DFT results

compound; space group; functional; result; observed
Ni2YSb; P63/mmc, no. 194; r2SCAN; site moments (Ni) 0.20 μB; -
ReRb3Br2F6; C2/m, no. 12; r2SCAN; site moments (Re) 0.91 μB; -
Mg5YLa4; P4/mmm, no. 123; r2SCAN; site moments (Y) 0.05 μB; -
PuFeBaO6; P-31c, no. 163; r²SCAN+U; "site moments (Fe) 3.96 μB; site moments (Pu) 1.30 μB"; -
2H-CoBaO3; -; r²SCAN+U; site moments (Co) 0.97 μB; ordered moment = 0.53 μB (hexagonal, chains of face-sharing CoO6 octahedra, for Co, neutron powder diffraction)
PaCe3Li3S8; R-3m, no. 166; r2SCAN; "site moments (Ce) 1.00 μB; site moments (Pa) 0.84 μB"; -
Mn6Mg4BaO15; Im-3m, no. 229; r²SCAN+U; site moments (Mn) 3.22 μB; -
CoCaNa2Cl6; R3, no. 146; r²SCAN+U; site moments (Co) 2.70 μB; -